First-principles data

Within Boltzmann equation in r2SCAN, Sr2CeO4 (Pbam) is found to have a r2SCAN BTE coherent share of κ_lat at 300 K of 4.65 %, a κL anisotropy (max/min) at 300 K from the r²SCAN phonon BTE of 1.54, a minimum principal component of κph(300 K) from the BTE at the r²SCAN level of 5.26 W m⁻¹ K⁻¹, a mean relative phonon linewidth at 300 K (BTE, r2SCAN) of 2.33 % and an average lattice thermal conductivity at 300 K from the Boltzmann transport equation with r2SCAN of 6.27 W m⁻¹ K⁻¹. YTh3 (C2/m) was studied in the bands' velocities (r2SCAN, with PBEsol's spin-orbit correction), where its r²SCAN intraband plasma frequency with spin-orbit coupling correction, if any equals 4.37 eV. W2O3 (#167) was studied in PBEsol, where its mean atomic volume equals 10.5 A^3/atom. Within r2SCAN+rVV10, Rb2Nb3Cl9 (#12) (T = 600 K) is found to have an a-axis lattice thermal conductivity of a single 100 nm grain of 0.37 W m⁻¹ K⁻¹, a b-axis lattice thermal conductivity of a single 100 nm grain of 0.26 W m⁻¹ K⁻¹ and a single-grain lattice thermal conductivity κl (c axis, 100 nm grain) of 0.32 W m⁻¹ K⁻¹. the Y2Pt2Sn(100) surface (#127) (11.4 Å thick film) was studied in LDA (remark: doubtful), where its density of states within about 0.2 eV of the Fermi energy equals 0.498 states/eV per atom. 8H-BaMnO3 (#194) was studied in r2SCAN+U and HSE06, where its static k value equals 23.0. B2NP (#115) was studied in r²SCAN, where its mean atomic volume equals 8.7 A^3/atom. Within r²SCAN, BaTiGe3O9 (P-6c2) is found to have a heat of formation of -2.40 eV/atom. Within a dielectric-dependent hybrid + spin-orbit coupling, the β-(AlxIn1−x)2O3 (x = 0.75)–β-(AlxGa1−x)2O3 (x = 0.25) heterointerface grown on β-Al0.75Ga1.25O3(001) is found to have a conduction band discontinuity ΔEc (positive if higher in β-Al0.5Ga1.5O3) of -0.363 eV, a computed Eg(β-Al1.5In0.5O3) of 6.148 eV and a computed Eg(β-Al0.5Ga1.5O3) of 5.611 eV. NiAgCuAl5 (#156) was studied in MACE-MPA-0 (machine-learned potential) (remark: without LO-TO splitting), where its highest phonon wavenumber at q = 0 (without LO–TO splitting) equals 315 cm^-1. Within r2SCAN+rVV10, Rb2HgZn2Se4 (C2/m) is found to have an electron effective mass along b of 0.24 m₀, an effective mass mn* for electrons 9° away from the c axis of 0.30 m₀ and an electron eff. mass (9° off the (100) normal) of 0.43 m₀. Within r2SCAN+rVV10 with HSE06 band edges, R-3m LiPb(10-11) on I4/mmm Ba2ZrS4(001) (remark: this method failed a lab check: a barrier's change between two metals on one substrate) is found to have an n-type SBH of -0.74 eV and a p-type SBH of 2.10 eV. perovskite SmScO3 (using the r²SCAN-relaxed structure) was studied in B3LYP (remark: 4f levels left out), where its computed band gap equals 6.50 eV. Experimentally, SmScO3 (Pnma) has a band gap of 5.55 eV (film, ellipsometry). Within r²SCAN, CdZnSi2As4 (#82) (T = 300 K) is found to have a third-order anharmonic force in classically sampled thermal configurations as a percent of the harmonic force of 17, a four-phonon percentage of the total scattering rate of heat-carrying phonons of 11 and a Wigner coherence term as a percentage of total κL of 1. CaTaRh (#129) was studied in r²SCAN, where its Ta NQCC (absolute value) equals 1447 MHz, its frequency of the uppermost Ta NQR line equals 310 MHz, its EFG Vzz (Rh) equals -10.0 ×10²¹ V/m² and its rhodium electric field gradient (EFG) asymmetry parameter equals 0.00. Mn(OH)Cl (#62) was studied in r2SCAN+U+rVV10, where its energy above hull (E_hull) equals 0.0 meV/atom and its ρ_calc equals 3.17 g cm⁻³. WMo3Cr4 (#47) was studied in r²SCAN, where its N(EF) equals 0.46 per eV per atom. CoP3O9 (#2) was studied in r2SCAN+U shifted to the HSE06 gap, where its computed excess of the optical onset over the energy gap equals 0.02 eV, its direct-transition absorption onset at α = 10 × 10⁴ cm⁻¹ equals 2.79 eV, its absorption coefficient at 589 nm from direct transitions equals 0.00 per μm and its ideal solar cell efficiency η (thickness L = 0.5 μm, direct absorption) equals 8.2 %. Within HSE06, on the structure from r2SCAN+U, Y2MnFeO6 (P21/c) is found to have an electronic dielectric constant of 4.99. RhIn (#166) was studied in r²SCAN, where its density of states within about 0.4 eV of the Fermi energy equals 0.485 states/eV per atom. Within LDA, Ba2Co7As24 (#148) is found to have a ρ_calc of 7.43 g cm⁻³, an energy above the lowest-energy combination of other phases of 67 meV/atom and a N(EF) of 0.40 per eV per atom. the LaAuSn(110) surface (#216) (7.3 Å thick film) was studied in r²SCAN, where its electron work function equals 3.70 eV. V2W3Hg (#129) was studied in r²SCAN, where its mean atomic volume equals 16.0 A^3/atom. Within r2SCAN+rVV10, C12H18NiO4 (#2) is found to have an average QTAIM atomic volume of Ni of 11.1 Å³, an average QTAIM atomic volume of H of 6.4 Å³, an average QTAIM atomic volume of C of 9.0 Å³ and an average QTAIM atomic volume of O of 14.1 Å³.